DFT results

| compound | symmetry | system | measured | theory | volume [Å³ per atom] |
|---|---|---|---|---|---|
| Rb2CaO2 (rubidium calcium oxide) | Ibam | - | - | r²SCAN+rVV10 | 21.7 |
| Cu2CdO3 (copper cadmium oxide) | Pmmn | - | - | r2SCAN | 11.8 |
| AuZn2 intermetallic | Fm-3m | - | - | PET-OMAD-S (machine-learned potential) | 17.9 |
| KCo2O3 (potassium cobalt oxide) | P21 | - | - | r²SCAN+U | 14.0 |
| wurtzite gallium mononitride | - | under uniaxial strain of -1% in the [0001] direction | unstrained GaN (P63mc): volume 11.52 Å³/atom (diffraction) | GFN1-xTB (tight binding) | 12.9 |
| Ag2MgF6 (silver magnesium fluoride) | P21/c | - | - | r2SCAN | 13.4 |
| fcc titanium | - | at 8 gigapascals | Ti (P63/mmc) at ambient pressure: volume 17.66 Å³/atom (diffraction) | PBEsol | 15.7 |
| LiCe2Cu2Si3 (lithium cerium copper silicide) | Cmcm | - | - | r2SCAN | 18.3 |
| Li3LuI6 (lithium lutetium iodide) | C2/m | - | - | r²SCAN+rVV10 | 32.6 |
| disilver sulfide | Cmcm | - | Ag2S (P21/c): volume 18.93 Å³/atom (diffraction) | HSEsol | 20.4 |
| alpha-lithium metagallate | - | - | LiGaO2 (Pna21): volume 10.75 Å³/atom (diffraction) | r2SCAN | 8.8 |
| TlOCl | Pmmn | - | - | vdW-DF3-opt2 | 21.3 |
| CaBe2Sb2 | P-3m1 | - | - | PBEsol | 21.6 |
| CsTlPb intermetallic | I-42m | - | - | r2SCAN | 43.0 |
| rock-salt HfN | Fm-3m | - | volume 11.53 Å³/atom (diffraction) | PBE | 11.5 |
| RbRuO3 (rubidium ruthenium oxide) | P63/mmc | - | - | r2SCAN | 16.4 |
| TlIn(CN2)2 | R-3m | - | - | r²SCAN+rVV10 | 14.6 |
| cesium manganese triiodide | P63/mmc | - | volume 40.42 Å³/atom (diffraction) | r²SCAN+U+rVV10 | 39.6 |
| WAs2Te2 | P3m1 | - | - | r²SCAN+D4 | 26.2 |
| ScGaN2 (scandium gallium nitride) | P3m1 | at 5 gigapascals | - | PBEsol | 12.4 |
| Mg6CoO8 (magnesium cobalt oxide) | Fm-3m | - | - | r2SCAN | 9.7 |
| Li4BaNaSi2 (lithium barium sodium silicide) | P21/m | (2+2) SL | - | PBE | 23.1 |
| SnSiC2 | P-4m2 | - | - | PBEsol | 12.9 |
| beta-Li3N | P63/mmc | - | Li3N (P6/mmm): volume 11.36 Å³/atom (diffraction) | PBE | 8.9 |
| Na2IBr | P4/mmm | - | - | PBEsol | 29.8 |
| Rh2CdIn | R-3m | - | - | r2SCAN | 16.3 |
| ZrICl | Pnma | - | - | HSEsol | 27.8 |
| Li4Rh3Ge | Pmn21 | - | - | r2SCAN | 13.2 |
| Sr2YUO6 | P21/c | - | - | r²SCAN+U | 15.4 |
| tetragonal TlInSe2 | I4/mcm | - | volume 27.90 Å³/atom (diffraction) | PET-MAD-S 1.6 (machine-learned potential) | 28.9 |
| Ba2B2O5 | P-1 | - | - | r²SCAN+rVV10 | 15.3 |
| K2MgSnO4 (potassium magnesium tin oxide) | I-4 | - | - | r2SCAN | 16.8 |